Calculated properties

formula & space group & case & observed & functional & result \\
\hline
AcO4Ta & I41/a & temperature: 600 & - & Boltzmann equation in PET-MAD (on a structure that the potential relaxed and DFT didn't) & directionally averaged lattice contribution to the thermal conductivity at 600 K (MLFF + BTE) 1.80 W/mK; κL along the highest-κL direction (BTE, MLIP, 600 K) 1.90 W/mK; min. principal κL (600 K, BTE, MLIP) 1.70 W/mK; κL anisotropy (max/min) at 600 K from the phonon BTE with an ML potential 1.18; average lattice thermal conductivity without isotope scattering at 600 K from the Boltzmann transport equation with a machine-learned interatomic potential 1.80 W/mK; mean frequency-normalised phonon linewidth at 600 K from MLIP-based Boltzmann transport 4.8 % \\
Ga3LiSr & R-3m & - & - & phonons alone in r2SCAN, at 300 K & electron λ_mfp (300 K, r2SCAN) 7.3 nm \\
Co3Ge5La2 & Ibam & no spin & - & DFT-PBE & bulk modulus B 107 GPa \\
hexagonal manganese antimonide & - & - & ordered moment 3.3 μB (NiAs type, powder, for Mn, 293 K, magnetic form factor extrapolated to zero scattering vector, neutron diffraction) & DFT-PBE & electronic DOS in a window of about ±0.2 eV centered on the Fermi energy 0.605 states/eV per atom; spin polarization near EF -6.64 %; maximum local spin moment 3.222 μB \\
BeBrI & Cmmm & temperature: 300, carriers: holes, doping: 19 & - & DFT-r2SCAN & hole deformation potential 1.8 eV; electronic relative permittivity εel provided to AMSET 3.2 \\
BaHg2 & P6/mmm & - & - & DFT-r2SCAN & formation enthalpy -0.59 eV/atom \\
RuSi2W & Fm-3m & - & - & DFT-PBE & lowest zone-centre optic mode frequency (negative when imaginary) 105.6 cm⁻¹ \\
Ba2CsIO6 & P4/nmm & - & - & DFT-PBE & calculated Eg (direct) 2.57 eV \\
enargite AsCu3S4 & - & - & smallest direct gap 1.44 eV (optical and photocurrent spectra) & DFT-HSE06 & calculated Eg (direct) 0.96 eV \\
beryllium metaphosphate & C2/c & - & - & r2SCAN+rVV10 & formation enthalpy -2.49 eV/atom \\
HNTi2 & P3m1 & - & - & anisotropic Eliashberg theory in PBEsol & Tc obtained by solving the anisotropic Eliashberg equations 0.0 K \\
half-Heusler HfNiSi & - & - & - & DFT-r2SCAN & effective mass of electrons 0.67 m_0 \\
zinc-blende ZnSe & F-43m & - & band gap 2.67 eV (cubic, 300 K) & GW (G0W0 from PBE) & calculated bandgap energy 2.36 eV \\
LiMgGa & P-62m & wavelength: 350, thickness: 10 & - & PBEsol, for the best-conducting or the mean polarisation & lowest plasmon energy (best-conducting or mean polarization) 12.15 eV \\
Dy4Rh3Pd2Bi4 & P-43m & - & - & DFT-r2SCAN & mean atomic volume 22.9 Å3/atom \\
MgMnO3 & R-3 & - & - & r2SCAN+U & calculated Eg (direct) 2.69 eV \\